DFT results

We ran PBEsol on Sn₂CdPbSe₄ [#66] and found that its volume is 25.9 Å³ per atom.
We ran r2SCAN on elpasolite Rb2KGaF6 [Fm-3m] and found that its volume is 17.0 Å³ per atom.
When K2RuONCl5 (Pnma) is measured, the volume is 23.17 Å³/atom (100 K, diffraction). When K2RuONCl5 [Pnma] is calculated with r2SCAN, the volume is 24.0 Å³ per atom.
We ran r2SCAN on PdFe₃Ba₂As₄ [#72] and found that its volume is 21.7 Å³ per atom.
We ran r2SCAN on Sr2AuZn [P21/m] and found that its volume is 30.4 Å³ per atom.
We ran PET-MAD-S 1.6 (machine-learned potential) on Al₃AuRh₂Zr₃ [#189] and found that its volume is 17.6 Å³ per atom.
We ran r2SCAN on ZnRu₂Ge [#123] and found that its volume is 13.4 Å³ per atom.
When Ga₂AgSe₄ [#111] is calculated with r2SCAN+rVV10, the volume is 24.9 Å³ per atom.
When CoScSe [Pnma] is calculated with r2SCAN+rVV10, the volume is 14.5 Å³ per atom.
We ran r2SCAN on AlInS₃ [#169] and found that its volume is 23.8 Å³ per atom.
We ran PET-MAD-S 1.6 (machine-learned potential) on Bi₃Ga₄Sb [#215] and found that its volume is 31.3 Å³ per atom.
We ran vdW-DF-C09 on In₂NAs [#160] and found that its volume is 21.9 Å³ per atom.